Calculated properties

## rhombohedral Zr₆MnRu₃Al₂O₂ (R-3m)
r2SCAN results
modulus of elasticity in shear: 92 GPa
Young's modulus (Y): 234 GPa

## monoclinic Zn₁₅RhO₁₆ (Cm)
r2SCAN results
modulus of elasticity in shear: 39 GPa
Young's modulus (Y): 106 GPa

## NaLuP2S6 (P-1)
r2SCAN results
modulus of elasticity in shear: 15.0 GPa
Young's modulus (Y): 38.1 GPa
Poisson's ratio: 0.27
crystal density: 3.37 g/cm³
inverse volume compressibility: 26.1 GPa
universal anisotropy index A^U: 1.2

## szomolnokite (FeSO₄·H₂O) (C2/c)
r2SCAN+U results
modulus of elasticity in shear: 24.8 GPa
Young's modulus (Y): 64.1 GPa
Poisson's ratio: 0.29
crystal density: 3.07 g/cm³
inverse volume compressibility: 47.0 GPa
universal anisotropy index A^U: 1.1
measured: density 3.05 g/cm³ (szomolnokite, X-ray density), bulk modulus 45 GPa (high-pressure diffraction)